Formula  Space group  Case  Theory  Remark  Average volume per atom [Å3/atom]  experimental value
β-cristobalite silicon dioxide  I-42d  -2% [110] uniaxial strain  BKS (force field)  -  16.5  unstrained SiO2 (P3221): volume 12.56 Å³/atom (298 K, diffraction)
Sc6RhIr5  Cmmm  -  DFT-r2SCAN  -  16.6  -
Mg2NiAg  P4/mmm  -  PET-OMat-S (machine-learned potential)  -  16.2  -
RhCo5  P-62m  -  DFT-HSE06  doubtful: it relaxed to a cell whose proportions differ from the given one's by over 8%  12.1  -
In5P2Bi2Sb  C2  +0.75% biaxial strain in the (001) plane  DFT-r2SCAN  -  32.4  -
Ba3CaPt  P41  -  DFT-r2SCAN  -  51.2  -
AgCu2AsS4  I-42m  -  DFT-r2SCAN  -  19.4  -
TiVPd4  C2/m  -  DFT-r2SCAN  -  14.6  -
Nb5Mo3  Im-3m  -  DFT-r2SCAN  -  16.9  -
MnP-type tungsten monophosphide  -  -2% [100] uniaxial strain  MACE-MPA-0 (machine-learned potential)  -  14.5  unstrained WP (Pnma): volume 14.39 Å³/atom (diffraction)
GaBP2  P-4m2  -0.8% [100] uniaxial strain  DFT-PBEsol  -  15.4  -
Pb5SnS5Te  P3m1  -  MACE-MPA-0 (machine-learned potential)  -  29.4  -
WMo2CrC4  Pmm2  Pmm2 order with 67% unlike pairs  SevenNet-l3i5 (machine-learned potential)  -  10.1  -
Sn2Ge2SeTe3  Cmmm  -  PET-OMAD-S (machine-learned potential)  -  27.2  -
R-12 (CCl2F2)  Fdd2  -  rev-vdW-DF2  -  19.0  -
RbHg2AlSe4  I222  -  r²SCAN+rVV10  -  29.6  -
HgAl2S3  P-3m1  -  DFT-r2SCAN  -  22.3  -
Sc3MgC  Pm-3m  -  DFT-r2SCAN  -  19.6  -
carbon dioxide (CO2)  Pnma  relaxed from Pnma  HSE06+D3  doubtful: two programs disagree under rVV10  15.3  CO2 (Pa-3): volume 14.82 Å³/atom (150 K, diffraction)
BaCu2BiSb  P4/nmm  -  r²SCAN+rVV10  -  24.2  -
ScCoPtAl  F-43m  -  DFT-r2SCAN  -  14.9  -
CsFeAs  P4/nmm  -  r²SCAN+rVV10  -  34.0  -
Au2AgNiIn2  C2  +3% (010) biaxial strain  DFT-r2SCAN  -  18.6  -
Mg5In2Sn  Immm  -  DFT-r2SCAN  -  22.5  -
Ni7PdSi4  I-42m  -  PET-OMat-S (machine-learned potential)  -  12.9  -
YMgPt2P2  P63/mmc  -  DFT-r2SCAN  -  17.6  -
Ag2MgSiTe4  I-42m  -  r²SCAN+rVV10  -  30.8  -
Mg2Hg2ZnSe5  I-4m2  -  PET-MAD-S 1.6 (machine-learned potential)  -  26.9  -
Y2FeGa3  P63/mmc  -  DFT-r2SCAN  -  18.7  -
CuSb  P21/m  pressure: 2 GPa  DFT-PBEsol  -  17.9  -
RhPt3  P4/mmm  -  r²SCAN+D3(BJ)-ATM  -  14.8  -
Ba3Sr8Ca  P-31m  -  DFT-r2SCAN  -  58.0  -